Simulation summary

compound, symmetry, case, observed, theory, remark, magnetic moment [μB/atom]
Cu4WO5, Cmc21, -, -, DFT-r2SCAN, -, 0.0
CoPb2I6, C2/m, -, -, M08-SO, -, 0.3
Cu3Al4PaO12, Im-3, -, -, DFT-r2SCAN, -, 0.1
CoRhGaAl, F-43m, -, -, DFT-r2SCAN, -, 0.0
(OF2)(PF5), Amm2, -, -, r2SCAN+rVV10, -, 0.0
HoRh2P2, I4/mmm, -, -, DFT-r2SCAN, 4f moments left out, 0.0
CoPtGeAs, P3m1, -, -, DFT-r2SCAN, -, 0.0
Na2CuMnO4, P2/m, -, -, r2SCAN+U, -, 0.0
LiZn3F8, Cm, -, -, DFT-r2SCAN, -, 0.1
Nb14WMn, P4/mmm, -, -, DFT-r2SCAN, -, 0.0
PbSb2O6-type manganese(II) antimonate, -, -, "saturation moment per atom 0.5444 μB (powder, in a saturating field, 2.4 K, pulsed-field magnetisation up to 25 T)", r2SCAN+U, -, 0.0
UO2Br, Cmcm, -, -, r2SCAN+rVV10, -, 0.0
C4H12Br4FeAs, F-43m, pressure: 1 GPa, -, DFT (LDA), -, 0.2
ThPSe, P4/nmm, -, -, DFT-r2SCAN, -, 0.0
Pt7Co4, P-1, -, -, DFT-r2SCAN, -, 1.0
HfCoPt2(100) surface, I4/mmm, t_film = 7.8 Å, -, DFT-HSE06, -, 0.3
CoNiCuGe, F-43m, -, -, DFT-r2SCAN, -, 0.0
C6H6Cl6FeO9Ru2, P-1, -, -, TASK, -, 0.1
Co2PtPd, P4/mmm, uniaxially strained by -0.5% along [001], -, DFT-HSE06, -, 1.2
Heusler Co2MnSi, -, -, saturation moment per atom 1.24 μB (L2_1), DFT-PBEsol, -, 1.2
C14H24Cu2O22, P-1, -, -, r2SCAN+rVV10, -, 0.0
Co2Ni5Cu, Immm, -, -, DFT-r2SCAN, -, 0.9
NaAgO2, C2/m, -, -, DFT-r2SCAN, -, 0.0
LiTiTe2, P-3m1, -, -, DFT (LDA), -, 0.1